Laboratory data

- SnO2 (P42/mnm, Z = 2, powder, X-ray diffraction): unit cell volume (measured) 71.07 Å³
- CoCl2 (C19, R-3m, hexagonal axes, 9 atoms per cell): unit cell volume (measured) 191.4 Å³
- C4H8O5N2 (Pnma, 76 atoms per cell, 220 K, diffraction): unit cell volume (measured) 699 Å³
- Cu2CdGeSe4 (Pmn21, 16 atoms per cell, powder X-ray diffraction): unit cell volume (measured) 366.5 Å³
- TlBa2CuO5 (P4/mmm, Z = 1): unit cell volume (measured) 142.1 Å³
- SmInAu2 (Fm-3m, 16 atoms per cell, diffraction): unit cell volume (measured) 339 Å³
- AsSe (P21/c, Z = 16, diffraction): unit cell volume (measured) 853.7 Å³
- Cs2LiTbCl6 (elpasolite (cubic K2NaAlF6 type), Fm-3m, 40 atoms per cell, powder X-ray diffraction): unit cell volume (measured) 1159 Å³